Calculated properties

| Formula | Symmetry | System | Method | Remark | Result | measured |
|---|---|---|---|---|---|---|
| MgSnF6 | Fm-3m | on the lattice of MgTiF6 | HSE06+BSE | - | binding energy of the lowest zero-momentum exciton 2.579 eV; E$_{opt}$ (first bright exciton) 6.173 eV; n$_{BSE}$(589 nm) 1.430 | - |
| HfNb$_{4}$Mn$_{5}$ | P4/mmm | - | r2SCAN | - | shear modulus G 101 GPa; elastic modulus (E) 263 GPa; Poisson's ratio 0.30; density ρ 9.48 g/cm³; B 218 GPa; universal anisotropic index 0.80 | - |
| CsLiTeBr$_{4}$Cl$_{2}$ | C2 | at a pressure of 8 GPa | optB88-vdW | doubtful | conduction-band effective mass 1.13 m_0 | - |
| KBrCl$_{6}$ | C2/m | sheared by +1.5% between the [100] and [010] axes | HSE06 | doubtful: the step to a band edge, which was taken from another method's bands, may not hold here | calculated smallest direct gap 3.133 eV | - |
| NH4In(HPO3)2 | P63mc | - | HSE06 | - | ε$_{∞}$ 2.51; refractive index 1.58; refractive index anisotropy (Δn) 0.067; R (below E$_{g}$) 0.051; electronic polarisability 13.4 Å³ per formula unit | - |
| Cs2NiPd3F12 | C2/m | - | r2SCAN+U | - | F 2p orbital occupancy per atom 5.6; fluorine 2p band centre (filled states only, valence band top at zero) -4.29 eV | - |
| HfZr3O8 | I-42m | interstitial Hf, in the growth that favours it most | r2SCAN with HSE06 band edges | further charges may be stable | charge-state +4 formation energy (E$_{F}$ at the VB maximum) -12.17 eV; charge-state +3 formation energy (E$_{F}$ at the VB maximum) -8.31 eV; charge-state +2 formation energy (E$_{F}$ at the VB maximum) -4.36 eV | - |
| a-Ge–As–Se (41 at.% Ge, 21 at.% As and 38 at.% Se) | - | - | r2SCAN | a learned potential made the glass | static dielectric constant 17.732 | - |
| Ca$_{2}$In$_{2}$O$_{5}$ | Cmcm | - | HSE06 | - | formation energy from the elements -2.2 eV/atom | - |
| NaAg2GaCl6 | R3 | - | PBEsol | - | formation energy from the elements -1.0 eV/atom | - |
| Sc$_{3}$As$_{2}$Te | P6$_{3}$/mmc | - | r2SCAN | - | formation energy from the elements -1.6 eV/atom | - |
| Ga$_{2}$GeO$_{5}$ | Cmcm | Ga$_{\mathrm{Ge}}$, growth conditions giving the lowest defect formation energy | r2SCAN with HSE06 band edges | - | E$_{form}$ (E$_{F}$ at midgap) 0.78 eV | - |
| C8H2O4Cl4 | P21/c | - | r2SCAN+rVV10 shifted to the HSE06 gap | - | absorption threshold for vertical transitions at α = 1 μm⁻¹ 4.27 eV; calculated optical absorption onset relative to E$_{g}$ 0.13 eV; absorption threshold for vertical transitions at α = 10 μm⁻¹ 4.27 eV; optical absorption coefficient for vertical transitions at a wavelength of 589 nm 0.00 per μm; ideal solar cell efficiency for a 0.5 μm thick absorber with direct absorption only 0.0 % | - |
| LiSi2P3 | Imm2 | - | HSE06 | - | calculated bandgap 0.8 eV | - |
| CeCs3F7 | No. 8 | - | r2SCAN | - | Cs 5p orbital occupancy per atom 5.9; cesium 5p band centre (filled states only, valence band top at zero) -4.46 eV; Ce 5d orbital occupancy per atom 1.2; cerium 5d band centre (filled states only, valence band top at zero) -1.67 eV; Ce 4f orbital occupancy per atom 0.8; cerium 4f band centre (filled states only, valence band top at zero) -0.72 eV | - |
| Ti$_{2}$Ni | I4/mmm | +2.4% (001) biaxial strain | EAM (force field) | - | volume per atom 15 A^3/atom | unstrained Ti2Ni (Fd-3m): volume = 15.11 Å³/atom (diffraction) |